{"compound": "L12 Pt3Hf", "space_group": "Pm-3m, No. 221", "method": "r2SCAN", "V/N [Å^3/atom]": 16.1, "experimental value": "Pt3Hf (P63/mmc): volume = 15.83 Å³/atom (diffraction)"}
{"compound": "Ru4Ti3Sc", "space_group": "Pmmm, No. 47", "method": "r2SCAN", "DOS(E_F) [per eV per atom]": 0.26}
{"compound": "C28H24N2O2S", "space_group": "C2", "method": "r²SCAN+rVV10", "elastic constant C46 [GPa]": 0.9}
{"compound": "Be3Mn4Ge3O12Se", "space_group": "P-43n", "method": "r²SCAN+U", "average electron effective mass [m_0]": 0.41}
{"compound": "Mg4S2SeTe", "space_group": "P3m1", "system": "-1% biaxial strain in the (0001) plane", "method": "PBEsol", "lowest ω_opt(Γ) (< 0 if imaginary) [cm⁻¹]": 33.27}
{"compound": "PtBi6PbI12", "space_group": "R-3, No. 148", "method": "r²SCAN+rVV10 shifted to the HSE06 gap", "refractive index extrapolated to infinite wavelength": 2.90, "ε_inf": 8.39, "n at 589 nm": 3.69, "optical anisotropy Δn in the long-wavelength limit": 0.045, "birefringence (λ = 589 nm)": 0.263, "photon energy hν at the 1 per micron onset of direct absorption [eV]": 2.10}
{"compound": "CoPt5Ni4", "space_group": "P4/mmm", "system": "Zn substituting for Pt (site 2 of 3), 10% Zn", "method": "PBEsol", "cell parameter a [angstrom]": 2.663, "cell length c [angstrom]": 17.98, "mean distance between the dopant and its 12 nearest neighbours [angstrom]": 2.608, "relative change in mean atomic volume [%]": -0.985}
{"compound": "Heusler SnFeCo2", "space_group": "Fm-3m, No. 225", "method": "r2SCAN", "V/N [Å^3/atom]": 13.2}
{"compound": "CsRb2CdH5", "space_group": "I4/mcm", "system": "interstitial H", "method": "r²SCAN with HSE06 band edges", "zero-phonon line energy E_ZPL for capture of a hole by the defect with charge -1 [eV]": 2.26, "Franck-Condon shift d_FC for capture of a hole by a center of charge -1 [eV]": 1.47}
{"compound": "RuCaF6", "space_group": "P312, No. 149", "method": "r2SCAN", "zz component of the Ca electric-field-gradient tensor in its principal axis system [×10²¹ V/m²]": -1.40, "η_Q(Ca)": 0.20, "Ca quadrupolar coupling constant C_Q (absolute value) [MHz]": 1.38, "position of the highest-frequency peak in the calcium NQR spectrum [MHz]": 0.294, "zz component of the Ru electric-field-gradient tensor in its principal axis system [×10²¹ V/m²]": 24.8, "η_Q(Ru)": 0.05}
{"compound": "Y3CTe2", "space_group": "Immm", "method": "r²SCAN+rVV10", "real part of the dielectric constant at a wavelength of 633 nm": 12, "imaginary part of the relative permittivity at 633 nm": 4.2}
{"compound": "ZrSc2Te4", "space_group": "C2/m, No. 12", "method": "r²SCAN+rVV10", "DOS(E_F) [per eV per atom]": 0.23}
{"compound": "MoP2", "space_group": "C2/m, No. 12", "method": "r2SCAN", "imaginary part of the interband dielectric function at 3 eV": 15, "imaginary part of the interband dielectric function at 5 eV": 20}
{"compound": "Bi3Zn2Mg2Cs", "space_group": "R-3m, No. 166", "method": "PBEsol", "V/N [Å^3/atom]": 31.4}
{"compound": "La2GeTe", "space_group": "R3m", "method": "r²SCAN+rVV10", "average electron effective mass [m_0]": 0.21}
{"compound": "Ca2BaCs3I9", "space_group": "P-3m1, No. 164", "method": "r²SCAN+rVV10", "formation energy relative to the convex hull [meV atom⁻¹]": 68, "cohesive energy (E_coh) [eV per atom]": 3.31, "crystal density [g/cm3]": 3.90, "energy of formation including the spin-orbit interaction [eV per atom]": -1.819}
{"compound": "LiOH", "space_group": "P4/nmm, No. 129", "method": "r²SCAN0", "computed bandgap energy [eV]": 7.18}
{"compound": "Sr2Pt", "space_group": "R-3m", "method": "r2SCAN", "V/N [Å^3/atom]": 38.9}
{"compound": "CuPtSb4", "space_group": "P2_1/c, No. 14", "method": "r2SCAN", "heat of formation [eV per atom]": -0.19}
{"compound": "Ta3NbP4", "space_group": "Imm2", "system": "(100) surface, 8.2 Å film", "method": "r²SCAN+SOC", "remark": "doubtful: it includes the strain energy of another functional's geometry", "surface energy [J/m²]": 2.63}
{"compound": "Bi4RuI2", "space_group": "I4/m, No. 87", "system": "p-type carriers", "method": "r²SCAN + SOC", "remark": "The undoped crystal's own electrons and holes change the coefficient by 10 μV/K or more up to 10¹⁹ per cm³ at 600 K and up to 10²⁰ at 900 K, and the second set's often at heavier doping and lower temperature too. Those values, of which some even have their sign reversed, hang on the gap, and on giving electrons and holes the same relaxation time. r2SCAN usually makes a gap too narrow. HSE06 gives these bands a gap of 0.83 eV", "(S²σ/τ)_max at T = 300 K [×10¹⁰ W/(m K² s)]": 11, "(S²σ/τ)_max at T = 600 K [×10¹⁰ W/(m K² s)]": 12, "(S²σ/τ)_max at T = 900 K [×10¹⁰ W/(m K² s)]": 14}
{"compound": "WAl5", "space_group": "R-3c", "method": "r2SCAN", "average Bader charge of Al [e]": 0.76}
{"compound": "half-Heusler TiPtGe", "space_group": "F-43m", "method": "Boltzmann equation in r²SCAN+rVV10", "off-diagonal share of the lattice thermal conductivity at 300 K from r2SCAN Boltzmann transport [%]": 0.85, "ratio of maximum to minimum directional lattice thermal conductivity at 300 K from the Boltzmann transport equation with the r2SCAN functional": 1.00, "smallest principal value of the lattice thermal conductivity tensor at 300 K from the Boltzmann transport equation with r²SCAN [W/(m·K)]": 28.87, "mean relative phonon linewidth at 300 K (BTE, r2SCAN) [%]": 0.40, "directionally averaged lattice thermal conductivity κ_L at 300 K from the r2SCAN phonon BTE [W/(m·K)]": 28.87, "orientationally averaged lattice contribution to the thermal conductivity for a crystallite size of 20 nm at 300 K (vdW-corrected r2SCAN) [W/(m·K)]": 5.517}
{"compound": "chalcopyrite AlGaP2", "method": "r2SCAN", "heat of formation [eV per atom]": -0.63}
{"compound": "SmRbO2", "space_group": "R-3m, No. 166", "system": "Rb on the Sm site", "method": "r²SCAN with HSE06 band edges", "remark": "further charges may be stable", "ZPL energy for electron capture by the -1 charge state [eV]": 3.38, "reorganisation energy λ for electron capture by a centre of charge -1 [eV]": 0.99, "average phonon energy ⟨ħω⟩ for electron trapping at a defect of charge -1 [meV]": 34, "lower-bound estimate of the Huang–Rhys parameter S for electron trapping in charge state -1": 29.2, "classical barrier for nonradiative electron capture in the -1 charge state [eV]": 1.45, "luminescence peak if a centre of charge -1 captures an electron radiatively [eV]": 2.39}
{"compound": "FeEu2H6", "space_group": "Fm-3m, No. 225", "method": "r2SCAN", "5d-projected electron count per Eu site in the occupied bands": 1.4, "VBM-referenced center of mass of the occupied Eu 5d partial DOS [eV]": -4.74, "4f-projected electron count per Eu site in the occupied bands": 6.9, "VBM-referenced center of mass of the occupied Eu 4f partial DOS [eV]": -0.14, "3d-projected electron count per Fe site in the occupied bands": 7.0, "VBM-referenced center of mass of the occupied Fe 3d partial DOS [eV]": -2.27}
{"compound": "CaBaCs2H6", "space_group": "Fm-3m, No. 225", "method": "PBEsol ΔSCF, scaled to measurement", "estimated energy of the first Ce³⁺ 4f–5d absorption band [eV]": 2.17}
{"compound": "Ir3CuBa2O12", "space_group": "P-1, No. 2", "method": "r²SCAN+U", "site-resolved magnetic moment (Cu) [μ_B]": -0.11}
{"compound": "LaSc4Pd5", "space_group": "P4/mmm", "method": "r2SCAN", "imaginary part of the interband dielectric function at 0.5 eV": 52, "imaginary part of the interband dielectric function at 0.75 eV": 54, "imaginary part of the interband dielectric function at 1 eV": 27, "imaginary part of the interband dielectric function at 1.25 eV": 18, "imaginary part of the interband dielectric function at 1.5 eV": 13, "imaginary part of the interband dielectric function at 2 eV": 7.8}
{"compound": "Mn8Ba8O23", "space_group": "Amm2, No. 38", "method": "r²SCAN+U", "formation energy relative to the convex hull [meV atom⁻¹]": 0.0, "crystal density [g/cm3]": 5.91}
{"compound": "Al3NiW2", "space_group": "R-3m, No. 166", "system": "uniaxial strain ∥ [0001]: -1.5%", "method": "r2SCAN", "DOS within ~0.2 eV of E_F [states/eV per atom]": 0.384, "energy relative to the unstrained structure [meV atom⁻¹]": 4.295, "longitudinal stress in uniaxial tension (+) or compression (−) [GPa]": -6.781}
{"compound": "Ag(001) on ZrO2(110) (polar orthorhombic hafnia structure)", "method": "r²SCAN+rVV10 with HSE06 band edges", "n-type Schottky barrier [eV]": 2.20}